According to CAM-B3LYP+SOC, BaCa3S4 in P4/mmm, no. 123 has a bulk modulus of 54 GPa.
Experimentally, NbP2S8 (P-4n2) has a volume of 23.78 Å³/atom (diffraction). At the HSE06 level, NbP2S8 in P-4n2, no. 118 shows a volume of 26.2 Å³/atom.
According to MACE-MPA-0+D3(BJ) (machine-learned potential), K5AuO2Se in P4/mmm, no. 123 has a volume of 27.6 Å³/atom.
According to r2SCAN, Ca2ZnIn5 in I4/mmm, no. 139 has a mean Bader charge (Ca) of 1.29 e, a mean Bader charge (Zn) of -0.38 e and a mean Bader charge (In) of -0.44 e.
According to r²SCAN+rVV10 with HSE06 band edges, NaErS2(0001) [R-3m] covered by calcium fluoride (111) [Fm-3m] (remark: 4f levels left out) has a valence offset (film less substrate) of -4.87 eV and a conduction offset (film less substrate) of 1.48 eV.
According to HLE16, C5H5ClIP in P2_1/m, no. 11 has a calculated smallest direct gap of 3.259 eV.
According to r²SCAN+rVV10, the (010) face of Au3F8 in P2_1/c, no. 14 (top layer F, then Au, from the bulk band edges) has a surface ionization energy of 8.40 eV.
According to r2SCAN, Sc6NiPt5 in Cmmm has a plasma frequency of 6.15 eV, a rms Fermi velocity of 6.69 ×10⁵ m/s, a resistivity times mean free path of 8.93 ×10⁻¹⁶ Ω m², a lowest plasma frequency of 6.02 eV, a highest plasma frequency of 6.31 eV and a resistivity times mean free path along best axis of 8.60 ×10⁻¹⁶ Ω m².
At the r²SCAN+rVV10 level, the (11-20) surface of Y2NiZnO6 in R-3 (10.9 Å film) shows a surface energy of 1.57 J/m2.
According to r2SCAN, SrCaCd2F8 in I-4m2 has a r2SCAN gap without the coupling of 5.07 eV.
At the r2SCAN level, SrSbTeO6 in P-31c, no. 163 shows a quadrupole coupling size (O) of 5.86 MHz and a highest NQR line (O) of 1.59 MHz.
At the LDA level, Sb_{Ta} in L12 TaRh3 (substituted fraction x = 1/8) shows a density of states within about 0.4 eV of the Fermi level of 0.650 states/eV per atom.